Simulation summary

KTbSe2 (R-3m, #166) by DFT (PBE) (remark: 4f levels left out) -> calculated band gap 1.92 eV
Ga4P3HS (Pmn21) by HSE06 hybrid DFT -> calculated band gap 2.46 eV
sodium ferrite (Fd-3m, #227) by r2SCAN+U -> calculated band gap 1.97 eV
elpasolite cesium sodium lanthanum chloride by HSE06 hybrid DFT -> calculated band gap 6.56 eV
TaNbO5 (P2/m, #10) by HSE06@PBE (remark: doubtful: the cells may differ in a second way, such as a distortion that only some of them made, so their differences needn't come from the stated change) -> calculated band gap 3.71 eV
bismuth triborate (P3c1, #158) by r2SCAN meta-GGA -> calculated band gap 4.30 eV; vs lab value: BiB3O6 (C2): band gap = 4.55 eV (single crystal)
Cs2NaP7 (P1, #1) by HSEsol -> calculated band gap 2.92 eV
SnGeO4 (Cmmm), +3% uniaxial strain along [001], other dimensions held by HSE06@PBE -> calculated band gap 1.90 eV
SrHfAs2 (R-3m, #166) by r2SCAN meta-GGA -> calculated band gap 0.00 eV
RbBe2AlF8 (P-3, #147) by HSE06 hybrid DFT -> calculated band gap 9.59 eV
Janus SnSSe by GW (G0W0@PBE) -> calculated band gap 1.35 eV; vs lab value: SnSSe (alloy, P-3m1): band gap = 1.59 eV (nanostructure, diffuse reflectance)
LiCaI3 (R3c) by HSE06 hybrid DFT -> calculated band gap 5.02 eV
MnRhIr (P4mm, #99) by r2SCAN meta-GGA -> calculated band gap 0.00 eV
Ba8RuSi (P4/nmm, #129) by r2SCAN meta-GGA -> calculated band gap 0.00 eV
moganite (silica) (C2/c, #15), (001)-oriented surface, 3.4 Å thick by HSE06@PBE -> calculated band gap 6.61 eV; vs lab value: bulk SiO2 (phase not stated): band gap = 9.0 eV (indirect)
BiCl3 (R-3) by HSE06+D3 -> calculated band gap 4.02 eV
Mg5SiSb2 (R-3m) by HSE06 hybrid DFT -> calculated band gap 0.64 eV
Rb2AgBi (Cmcm, #63) by HSE06 hybrid DFT -> calculated band gap 1.32 eV
Cu2Ga2Se3S (C2, #5) by r2SCAN+rVV10 -> calculated band gap 0.77 eV; vs lab value: CuGaS0.5Se1.5 (alloy, I-42d): band gap = 1.87 eV (experimental value quoted from Samanta)
silver tetraiodozincate (Fd-3m, #227) by HSE06 hybrid DFT -> calculated band gap 2.19 eV
Ag2BaSnSe4 (I222, #23) by r2SCAN meta-GGA -> calculated band gap 0.51 eV; vs lab value: band gap = 1.42 eV (orthorhombic)
wurtzite magnesium telluride (P63mc, #186) by HSE06 hybrid DFT -> calculated band gap 3.30 eV; vs lab value: band gap = 3.49 eV (β, wurtzite, direct)
indium phosphide, -2.4% strain applied along the [111] axis by PBE+D3(BJ) -> calculated band gap 0.55 eV; vs lab value: unstrained InP (F-43m): band gap = 1.41 eV (direct)
potassium metaphosphate (P212121, #19) by r2SCAN meta-GGA -> calculated band gap 5.86 eV